First-principles data

NaBiWO4(SO4) (I-4) | HSE06 | calculated electronic band gap: 5.21 eV
Mg3BN3 (P4/mmm) | HSE06 | lowest antisite pair formation energy: 2.54 eV
Ba6RhPt2Au (R3) | r2SCAN | volume: 39.4 Å³/atom
Hf3ZrO8 (I-42m) | r2SCAN | optical permittivity ε_opt: 4.81 | lattice contribution to the static dielectric constant: 87.1 | optical index n: 2.19 | birefringence δ: 0.115 | reflectance R (hν < Eg): 0.140 | αe: 17.9 Å³ per formula unit
NbMoIr6 (P-6m2) | r2SCAN | D(EF) with spin-orbit interaction: 0.46 per eV per atom
K3CrO8 (I-42m), Ba at the K position (12-fold site), on 1 of 6 sublattice sites | r²SCAN+rVV10 | energy of substitution: -1.79 eV
NbRhAl2, (110) film, thickness t ≈ 8 Å (ordered-cell indices), Co substitution at the outermost Al sites | HISS | density of electronic states g(E) within roughly 0.2 eV on either side of the Fermi level: 0.406 states/eV per atom | spin polarization near the Fermi level: -0.27 % | largest on-site spin moment: 1.877 μB
LaPb3(111) (Pm-3m)/PtTe(0001) (R-3m) | r²SCAN+rVV10 | work of separation (WoS): 0.913 J/m² | shortest interatomic distance across the interface: 3.21 Å | interfacial contact potential: -1.09 eV
CdGeN2 (Pna21) | r2SCAN | ΔE_hull: 0.0 meV/atom | cohesive energy: 3.74 eV/atom | density ρ: 6.74 g cm⁻³
KThCu2P2 (P-3m1) | r2SCAN | magnitude of the Th quadrupole coupling constant: 242 MHz | highest nuclear quadrupole resonance frequency of thorium: 72.5 MHz | principal EFG component Vzz at the Cu site: 7.87 ×10²¹ V/m² | EFG asymmetry parameter η at the Cu site: 0.00 | magnitude of the Cu quadrupole coupling constant: 41.9 MHz | highest nuclear quadrupole resonance frequency of copper: 20.9 MHz
Sr5Ag2Au (I4/mcm) | r2SCAN | calculated electronic band gap: 0.00 eV
YPd2Sn (P63/mmc) | r2SCAN (remark: metallic, and in good metals electrons carry most of the heat) | Pugh's ductility index (B/G): 2.49 | speed of longitudinal sound waves: 4.52 km/s | transverse speed of sound: 2.31 km/s | Debye-averaged speed of sound: 2.59 km/s | Debye temp.: 283 K | minimum lattice thermal conductivity κ_min: 0.69 W/(m K) [experimental value: YPd2Sn (cubic L21 Heusler, Fm-3m): Debye temperature 210 K (ceramic, calorimetric, relaxation calorimetry)]
LuCrOS2 (C2/m) | r2SCAN | ΔE_hull: 53 meV/atom | cohesive energy: 5.51 eV/atom | density ρ: 6.65 g cm⁻³
RbNaMnCl6 (P312) | r²SCAN+U+rVV10 | magnitude of the Na quadrupole coupling constant: 1.30 MHz | highest nuclear quadrupole resonance frequency of sodium: 0.650 MHz | principal EFG component Vzz at the Mn site: -0.104 ×10²¹ V/m² | EFG asymmetry parameter η at the Mn site: 0.00 | magnitude of the Mn quadrupole coupling constant: 0.828 MHz | highest nuclear quadrupole resonance frequency of manganese: 0.248 MHz
La(CO3)F (P-62m) | r2SCAN | largest ωLO among the polar modes: 1596 cm^-1
Gd2AuGe (Amm2) | r2SCAN | Ge local moment: -0.11 μB